Computed values

CeEuV₂O₈ in I4̄m2 / DFT (r2SCAN) / 5d-projected local density of states at the Fermi level per eV per cerium atom 0.026 / 4f-projected local density of states at the Fermi level per eV per cerium atom 4.63 / 5d-projected local density of states at the Fermi level per eV per europium atom 0.020 / 4f-projected local density of states at the Fermi level per eV per europium atom 5.42 / 3d-projected local density of states at the Fermi level per eV per vanadium atom 0.098 / 2p-projected local density of states at the Fermi level per eV per oxygen atom 0.035
Rb₂RhS₂ in Immm / r2SCAN+rVV10 / E_form -0.96 eV per atom
NaSrGe₂O₆ in Fm3̄m / r2SCAN+rVV10, from the Fermi surface / mean plasma frequency 1.79 eV
Y₂Zn₆Al in C2/m / DFT (r2SCAN) / EFG tensor eigenvalue Vzz for Y 2.02 ×10²¹ V/m² / η of the EFG at Y 0.86 / EFG tensor eigenvalue Vzz for Al -1.28 ×10²¹ V/m² / η of the EFG at Al 0.19 / magnitude of CQ(Al) 4.53 MHz / highest NQR transition frequency for Al 1.35 MHz
BaTiS₄ in C2/c / r2SCAN and r2SCAN+rVV10 / ion-clamped dielectric constant 5.48 / ionic contribution to the dielectric constant 5.41 / n 2.34 / refractive index anisotropy (Δn) 0.268 / reflectivity below the band gap 0.161 / high-frequency polarizability α∞ 23.5 Å³ per formula unit
Sr2FeMoO6 in I4/m / r2SCAN+U / total magnetic moment per atom 0.40 μ_B/atom [measured: saturation moment per atom = 0.345 μB (polycrystal, 8 K, SQUID magnetometry)]
NiN₄H₆O₄ in C2/m, at 4 GPa / r2SCAN+rVV10 / theoretical energy band gap 1.48 eV
Ag₃Mn₃VS₈ in R3̄m, +1.5% biaxial strain in the (0001) plane, other dimensions held / PBEsol+DMFT / max. long-lived d moment (PM state) 3.615 μB / highest instantaneous on-site magnetic moment of the d electrons 3.788 μB